Formula & Space group & Case & Theory & Remark & Result & expt. \\
\hline
Mg$_{3}$TiC & P4/mmm & - & r²SCAN & - & cell volume per atom 16.8 Å^3/atom & - \\
CuNi$_{2}$Cl$_{7}$ & P-3 & - & r²SCAN & - & mass density 3.09 g/cm3; energy above the lowest-energy combination of other phases 79 meV atom⁻¹; cohesion energy 3.03 eV atom⁻¹ & - \\
GaN containing cadmium as an impurity & - & - & VASP (PBE) & - & defect level above the VBM 0.4078 eV; log10(c$_{p}$) -7.00 cm³/s; DLTS peak temperature T$_{m}$ 207 K; electron capture coefficient (radiative) 1.87 10⁻¹³ cm³/s & - \\
PbBr2 & P321 & - & r²SCAN & - & magnetic moment 0.00 μ_B/atom & - \\
Cu$_{3}$Si$_{5}$P$_{8}$ & C2 & - & GGA-PBEsol & - & average linear CTE at 300 K from full quasi-harmonic PBEsol calculations 4.6 10⁻⁶/K; fraction of the positive thermal expansion canceled by negative-Grüneisen modes at 300 K (PBEsol) 18 % & - \\
rock salt scandium monobismuthide & Fm-3m & - & r²SCAN+rVV10 & - & mass density 7.88 g/cm3; cohesion energy 4.24 eV atom⁻¹; DOS at E$_{F}$ 0.16 per eV per atom & - \\
fluorite-type LuH2 & Fm-3m & - & r²SCAN & - & DOS near E$_{F}$ (about ±0.2 eV) 0.181 states/eV per atom; average band velocity magnitude at E$_{F}$ 7.697 10⁵ m/s; polarization-averaged intraband plasma energy 5.271 eV; direction-averaged ρλ 13.91 10⁻¹⁶ Ω m² & - \\
Ti$_{2}$VC$_{3}$ & I4/mmm & - & GGA-PBEsol & - & lattice parameter a 2.996 angstrom; unit-cell parameter c 12.67 angstrom; mass density 5.335 g/cm3; average distance from each atom to its closest neighbor 2.086 angstrom & - \\
rutile magnesium difluoride & - & +1% axial strain in the [001] direction & GGA-PBEsol & without LO-TO splitting & ω$_{max}$(Γ) 505 cm^-1 & unstrained MgF2 (rutile, P42/mnm): highest zone-centre phonon = 511.2 cm⁻¹ (single crystal, 300 K, Raman spectroscopy) \\
RbNaCdO$_{2}$ & Pnma & - & r²SCAN & - & cell volume per atom 17.0 Å^3/atom & - \\
wurtzite beryllium telluride & P6$_{3}$mc & - & GGA-PBEsol & - & orientationally averaged effective hole mass (harmonic average) 0.347 mₑ & - \\
BaSbS$_{3}$ & P2$_{1}$/c & gap: G0W0, wavelength: 589, thickness: 500 & G₀W₀@r²SCAN & - & calculated E$_{g}$ (G0W0, target gap for shifting the spectrum) 3.33 eV & - \\
LiMgPtSb & F-43m & (311) surface & r²SCAN+rVV10 & perhaps lowered by a distortion & specific surface energy 0.69 J m⁻² & - \\
LaFe9Si4 & I4/mcm & - & r²SCAN & the magnetic order is undecided & magnetic moment 1.55 μ_B/atom & - \\
RbHTe & P4mm & - & r²SCAN & - & mass density 3.71 g/cm3; cohesion energy 2.39 eV atom⁻¹ & - \\
Ir$_{3}$Cu & P-6m2 & - & GGA-PBEsol & - & frequency of the lowest Γ-point optical mode (negative values denote imaginary frequencies) 77.14 cm^-1; basal-plane resistivity due to electron-phonon scattering at 300 K 12.64 uOhm cm; ρ$_{ph}$(300 K) along c 20.28 uOhm cm; λ$_{e}$-ph 0.468; conduction-electron mean free path at 300 K 4.219 nm & - \\
zinc blende gallium(III) antimonide & - & - & PET-OMAD-S (machine-learned potential) & - & cell volume per atom 28.5 Å^3/atom & - \\
Mn$_{2}$PN$_{3}$ & Imm2 & - & r²SCAN+rVV10 & - & magnetic moment 0.00 μ_B/atom & - \\
Al$_{4}$As$_{2}$O$_{9}$ & P-3c1 & - & r²SCAN, averaged at 300 K & - & average hole effective mass 1.98 mₑ & - \\
YCrF$_{6}$ & R-3 & - & r²SCAN+U & - & mass density 4.96 g/cm3; energy above the lowest-energy combination of other phases 168 meV atom⁻¹ & - \\
Hf$_{2}$ZrTiN$_{4}$ & P4mm & - & r²SCAN+SOC & doubtful: it includes the strain energy of another functional's geometry & ΔE$_{f}$ -1.89 eV atom⁻¹ & - \\
BaSi$_{2}$O$_{2}$N$_{2}$ & Cmc2$_{1}$ & - & GGA-PBE & - & magnetic moment 0.00 μ_B/atom & - \\
B1 lithium chloride & - & (001) surface, 10.1 Å thick film & GGA-PBE & doubtful: it includes the strain energy of another functional's geometry & specific surface energy 0.10 J m⁻² & - \\
B$_{2}$PSb & R3m & (0001) biaxial strain, ε$_{∥}$ = +3%, ε$_{⊥}$ = 0 & GGA-PBEsol & - & average distance from each atom to its closest neighbor 2.060 angstrom; shortest P–neighbor distance in the first coordination shell 1.943 angstrom; maximum distance from P to its first-shell neighbors 2.139 angstrom & - \\
LiTi$_{2}$O$_{4}$ & Imm2 & - & r²SCAN & - & ΔE$_{f}$ -3.06 eV atom⁻¹ & - \\
Cs$_{3}$GaF$_{6}$ & C2/m & element: F, temperature: 800, vacancies: 0 & PET-MAD, by classical dynamics & an upper limit & log10 of the F tracer diffusivity (or its upper bound) at 800 K in the defect-free crystal from universal MLIP molecular dynamics -8.24 cm²/s; base-10 logarithm of the fluorine ionic conductivity (or its upper limit) in the pristine crystal at 800 K from molecular dynamics with a universal interatomic potential -3.43 S/cm & - \\
HfSb2 & I4/mcm & - & PBEsol with the coupling to phonons & - & electronic heat capacity coefficient γ$_{el}$ 1.45 mJ/(mol K²) & - \\
LiIr$_{2}$Sn & Fm-3m & - & r²SCAN & - & cell volume per atom 14.6 Å^3/atom & - \\
Zr$_{2}$N$_{2}$Te & P-3m1 & - & GGA-PBE & - & mass density 6.64 g/cm3; energy above the lowest-energy combination of other phases -28 meV atom⁻¹; cohesion energy 6.49 eV atom⁻¹; DOS at E$_{F}$ 0.14 per eV per atom & - \\
LiGdSiS4 & I222 & - & r²SCAN & - & highest magnetic moment on any atom 6.98 Bohr magnetons; saturation magnetisation μ_0M_s 0.00 T; E(lowest non-FM order) − E(FM) -2 meV per magnetic atom & - \\
thallium antimony disulfide (TlSbS$_{2}$) & R3 & - & r²SCAN & - & m*$_{e}$ along the lightest axis 0.62 mₑ; electron effective mass in the heaviest direction 0.71 mₑ; electron density-of-states effective mass 0.89 mₑ; CB to CB+1 separation ΔE at the CBM k-point 0.16 eV; smallest splitting between the lowest and next conduction bands near the conduction band minimum 0.01 eV; hole effective mass in the lightest direction 0.81 mₑ & - \\
YAuO$_{2}$ & R-3m & - & r²SCAN & - & highest hole effective mass in any crystal direction 5.10 mₑ; separation ΔE between the top valence band and the next lower band at the hole band edge 0.59 eV; smallest splitting between the lowest and next conduction bands near the conduction band minimum 1.76 eV; minimum splitting between the top two valence bands near the VBM 0.48 eV; mean effective mass m* of the heavier charge carrier 1.03 mₑ; heavier-to-lighter carrier mean effective mass ratio 2.35 & - \\